First-principles data

With r²SCAN, we obtain for a Sc3Fe2Si3(010) slab (space group Cmcm, orthorhombic) a DFT-r2SCAN adsorption energy of atomic hydrogen of -0.38 eV, a DFT-r2SCAN adsorption energy of atomic nitrogen of -1.44 eV and a r2SCAN adsorption energy of H relative to that of N of 1.06 eV. Calculations on an As atom occupying a Te lattice site (As_Te) in barium tritelluride (BaTe3) (space group P-42_1m, tetragonal) (site 2c at 0 0.5 0.12) with r2SCAN+rVV10 with HSE06 band edges (remark: further charges may be stable) yield a (+/-) level relative to the valence band maximum of 0.58 eV and a (+/-) level's depth below the conduction band minimum of 0.92 eV. With r²SCAN, we obtain for Mg2CuGa8 (space group P4/mmm, tetragonal) (remark: metallic, and in good metals electrons carry most of the heat) a bulk-to-shear modulus ratio of 5.13, a longitudinal sound velocity of 3.71 km s⁻¹, a transverse sound velocity of 1.46 km s⁻¹, a v_m of 1.65 km s⁻¹, a Debye temperature θ_D of 190 K and a minimum lattice thermal conductivity κ_min of 0.55 W/mK. Calculations on the V2AlC (0001)/ScPd3 (111) interface with r2SCAN+rVV10 yield an interfacial work of separation of 4.77 J/m2, a minimum interfacial distance of 2.67 Å and a ΔΦ (V2AlC relative to ScPd3) of 0.509 eV. Calculations on CaMgGe (space group Pnma, orthorhombic) (at 600 K) with r²SCAN yield a lattice component of thermal conductivity (κ_l) of 2.3 W/mK, a lattice thermal conductivity κ_pure of isotopically pure material of 2.3 W/mK, a κ_ph with boundary scattering for 100 nm grains of 1.9 W/mK, a lattice thermal diffusivity α_L of 1.3 mm²/s, a volumetric heat capacity at constant volume of 1.76 MJ/(m³ K) and a heat-capacity-weighted anharmonic phonon linewidth as a percentage of frequency of 2.6. Calculations on Cr3V(PO4)6 (space group P1, triclinic) with r2SCAN+U yield an elastic modulus c11 of 138 GPa, an elastic modulus c12 of 14.0 GPa, an elastic modulus c13 of 41.2 GPa, an elastic modulus c22 of 130 GPa, an elastic modulus c23 of 45.1 GPa and an elastic modulus c33 of 97.8 GPa. Calculations on KCoVS3 (space group P2_1/m, monoclinic) with HSE yield a theoretical min. direct gap of 1.63 eV. Calculations on HfV3 (space group Fm-3m, cubic) with LDA yield an electronic DOS in a window of about ±0.2 eV centered on the Fermi energy of 1.837 states/eV per atom and a ⟨v_F⟩ of 3.369 10⁵ m/s. With HSE06 + SOC, we obtain for electron carriers in SrMg2Ga2N4 (space group Cm, monoclinic) a S (300 K, doping 1e+18 cm⁻³) of -304 μV K⁻¹, a S (300 K, doping 1e+19 cm⁻³) of -129 μV K⁻¹ and a S (300 K, doping 1e+20 cm⁻³) of -34 μV K⁻¹. Calculations on YPtP (space group P63/mmc) with r²SCAN yield a ρλ along the worst axis of 24.0 ×10⁻¹⁶ Ω m². Calculations on the YMg (100)/InGaO3 (0001) interface with r2SCAN+rVV10 (remark: this method failed a lab check: work of separation) yield an interfacial work of separation of 4.92 J/m2. With r²SCAN, we obtain for MnNiCuIn (space group F-43m, cubic) a number of electrons in occupied 5s states per In atom of 1.3, a barycentre of the filled part of the In 5s band referenced to the Fermi energy of -6.75 eV, a number of electrons in occupied 5p states per In atom of 2.9 and a barycentre of the filled part of the In 5p band referenced to the Fermi energy of -3.57 eV. Calculations on FrAlTe2 (space group C2/c) with r2SCAN+rVV10 yield an electron mass 5° off the ab-plane normal of 0.37 m_e, an electron effective mass at 5° from the a axis of 0.55 m_e and a conduction-band effective mass along b of 1.7 m_e. With r2SCAN+U, we obtain for V3O4F2 (space group P2_1, monoclinic) a crystal density of 4.44 g/cm³. Calculations on K2HgSnSe4 (space group I-42m, tetragonal) with r2SCAN+rVV10 shifted to the HSE06 gap yield a long-wavelength refractive index of 2.49, an electronic dielectric constant of 6.22, a refractive index n (λ = 589 nm) of 2.76, a static electronic birefringence of 0.290, a Δn at 589 nm of 0.349 and an energy at which direct absorption first reaches 1 per micrometre of 2.51 eV. Calculations on silver hexaselenohypodiphosphate (Ag2PSe3) (space group P2_12_12_1, orthorhombic) with r2SCAN shifted to the HSE06 gap yield a refractive index n_a at 589 nm of 3.44, a refractive index at 589 nm for light polarized along b of 3.46 and a refractive index along the c axis at 589 nm of 3.19. With r²SCAN, we obtain for La2Pt6P3 (space group I4_1/amd, tetragonal) a number of electrons in occupied 3p states per P atom of 3.5 and a barycentre of the filled part of the P 3p band referenced to the Fermi energy of -5.07 eV. With r²SCAN, we obtain for the (213) surface of Fe4Co4C (space group I4/mmm) a γ_surf of 2.39 J/m2. With HISS, we obtain for orthorhombic lithium indium disulfide (on the r2SCAN structure) a theoretical min. direct gap of 3.81 eV. In experiments on it, the band gap is 3.56 eV (295 K, optical transmittance). With r²SCAN, we obtain for V5B6 (space group Cmmm) a crystal density of 5.59 g/cm³, a signed distance to the hull of all other phases (positive above) of 4 meV per atom, a cohesive energy of 6.39 eV/atom and a density of states at the Fermi energy of 0.34 per eV per atom. With HSE, we obtain for C4H6Ag2Mo4N6O13 (space group P-1, triclinic) a theoretical min. direct gap of 2.70 eV and a theoretical band gap including spin-orbit coupling of 2.68 eV. With HSE, we obtain for NaMgTeI (space group P3m1, trigonal) a theoretical min. direct gap of 3.408 eV. With r²SCAN, we obtain for Ho2S3 (space group Pnma) (at 300 K) a 50% thermal conductivity accumulation frequency at 100 nm grain size of 65 cm^-1 and a 90% thermal conductivity accumulation frequency at 100 nm grain size of 131 cm^-1. With r2SCAN+U, we obtain for LiTi2O4 (space group C2/m, monoclinic) a conduction-band effective mass along b of 3.4 m_e, an electron effective mass at 7° from the a axis of 3.8 m_e and an electron mass 7° off the ab-plane normal of 8.1 m_e. With LDA, we obtain for Ni3Cu2Ga (space group Cmmm, orthorhombic) (+3% uniaxial strain along [001], other dimensions held) an electronic DOS in a window of about ±0.2 eV centered on the Fermi energy of 0.614 states/eV per atom. With r2SCAN+rVV10, we obtain for Ca4CeTh3As8 (space group R-3m, rhombohedral) a zz component of the Th electric-field-gradient tensor in its principal axis system of 7.05 ×10²¹ V/m², an EFG asymmetry (Th) of 0.07, an abs(C_Q) for Th of 530 MHz and a max. NQR freq. (Th) of 159 MHz. With r²SCAN, we obtain for TiNb2O7 (space group Cm) an E_f of -3.01 eV/atom. With r2SCAN+rVV10, we obtain for Na8As2Te (space group Immm, orthorhombic) a mean Bader charge on sodium atoms of 0.79 e, a mean Bader charge on arsenic atoms of -2.28 e and a mean Bader charge on tellurium atoms of -1.72 e. Calculations on Ca4Ag (space group C2/c, monoclinic) with r²SCAN yield a crystal density of 2.42 g/cm³. With r²SCAN, we obtain for CaYP7O20 (space group C2/c) a hole effective mass along [001] of 12 m_e and a hole eff. mass (b direction) of 37 m_e. Calculations on interstitial O (O_i) in HT-clinoenstatite magnesium metasilicate with r2SCAN with HSE06 band edges yield a (+/0) level relative to the valence band maximum of 1.15 eV, a (+/0) level's depth below the conduction band minimum of 5.43 eV, a (0/-) level relative to the valence band maximum of 2.76 eV, a (0/-) level's depth below the conduction band minimum of 3.82 eV, a (-/2-) level relative to the valence band maximum of 3.11 eV and a (-/2-) level's depth below the conduction band minimum of 3.47 eV. Calculations on ordered W0.75Mo0.25Te0.5Se1.5 (space group P-6m2, hexagonal) (at 300 K) with r2SCAN+rVV10 yield a frequency ω at which the normalized cumulative κ_L reaches 50% of 63 cm^-1 and a frequency ω at which the normalized cumulative κ_L reaches 90% of 104 cm^-1.